Calculated properties

With hybrid DFT (HSE06), we obtain for PdCoO$_2$ delafossite ([11-20]–[0001] shear strain: +3.6%) a theoretical electronic band gap of 0.00 eV. In the lab, unstrained PdCoO2 (delafossite, R-3m) shows a band gap of 0 eV (metallic, no gap). With r2SCAN+rVV10, we obtain for R-3m Ca2AsI(0001) on F-43m InP(111)A, fit 3 a work of separation of 0.556 J/m², a minimum interfacial distance of 2.96 Å and an interfacial dipole shift of 0.110 eV. Calculations on AmCmZr$_2$O$_7$ [Imma] with DFT (r2SCAN) yield an E$_{hull}$ of 1 meV per atom, an E$_{coh}$ of 7.00 eV atom⁻¹, a crystal density of 8.58 g/cm3, a net magnetic moment of 1 μB per formula unit and a formation energy with SOC of -3.604 eV atom⁻¹. With PET-OMat-S (machine-learned potential), we obtain for Ag$_2$CdSiSe$_2$Te$_2$ [Pm] a Hill shear modulus of 14.04 GPa, a polycrystalline Young's modulus (Hill) of 37.77 GPa, a highest Γ-point phonon frequency of the simulation cell of 375.8 cm^-1, an energy relative to the ordered Fmm2 structure of -0.416 meV per atom, a ν$_H$ of 0.345 and an aggregate compressional wave velocity V$_P$ of 3.303 km s⁻¹. Calculations on BaMg$_2$Ag$_4$ [I4/mmm] with DFT (r2SCAN) yield an average volume per atom of 22.4 A^3/atom. With r2SCAN+U, we obtain for PbNiSi$_2$O$_6$ [C2/c] a VB1–VB2 splitting in the spin channel of the VBM of 0.00 eV. Calculations on non-crystalline Si14C76O10 (2.637 g/cm3) with r2SCAN+rVV10 (remark: a learned potential made the glass) yield a P of 2.2 GPa. With r2SCAN+rVV10, we obtain for Tl$_3$AgTe$_2$ (011) [P2$_1$/c] an E$_{surf}$ of 0.40 J/m². With DFT (r2SCAN), we obtain for BaSr2In3 [P4/mmm] a nearest-neighbour bond length d(Sr–In) of 3.50 Å and a nearest-neighbour bond length d(Ba–In) of 3.69 Å. Calculations on La$_3$RhIn$_3$Ge$_2$ [P-62m] with DFT (r2SCAN) yield a V$_{zz}$(La) of -2.86 ×10²¹ V/m², a η of the EFG at La of 0.47, a magnitude of the La quadrupole coupling constant of 14.3 MHz, a highest nuclear quadrupole resonance frequency of lanthanum of 2.98 MHz, a V$_{zz}$(Rh) of 4.21 ×10²¹ V/m² and a η of the EFG at Rh of 0.00. With r2SCAN+rVV10, we obtain for MgPbP$_2$ [I-42d] a net spin moment of 0.00 μ_B/atom. With r2SCAN+rVV10, we obtain for CsInNbCl6 [C2/c] an average Bader volume of Cs of 39.6 Å3, an average Bader volume of In of 32.6 Å3, an average Bader volume of Nb of 12.2 Å3 and an average Bader volume of Cl of 32.1 Å3.